DFT results

formula, symmetry, case, theory, remark, refractive index, birefringence, measured
cubic TiPo3O8, No. 206, -, "HSEsol, of the electrons alone, at long wavelengths", -, 2.428, 0.000, -
monoclinic neodymium dititanate (Nd2Ti2O7), No. 4, -, GGA-PBE, "of the electrons alone, at long wavelengths", 2.33, 0.126, -
MgTa2O6, P42/mnm, on the r2SCAN+D4 structure, r²SCAN, "of the electrons alone, at long wavelengths", 2.16, 0.0982, "refractive index 2.18 (along c, direct focusing in a polarizing microscope)"
LiI, Fm-3m, on the r2SCAN+rVV10 structure, "r2SCAN+rVV10 with independent particles and r2SCAN+rVV10's gap, at long wavelengths", -, 2.05, 0.000, "refractive index 1.955 (at 589 nm, 298 K)"
α-stannous sulfide, No. 62, lattice parameters and atomic positions from r2SCAN+rVV10, GGA-PBEsol, "on the structure from r²SCAN+rVV10, of the electrons alone, at long wavelengths", 3.83, 0.262, "SnS (Pnma): refractive index 3.6 (single crystal, doped, infrared reflectivity)"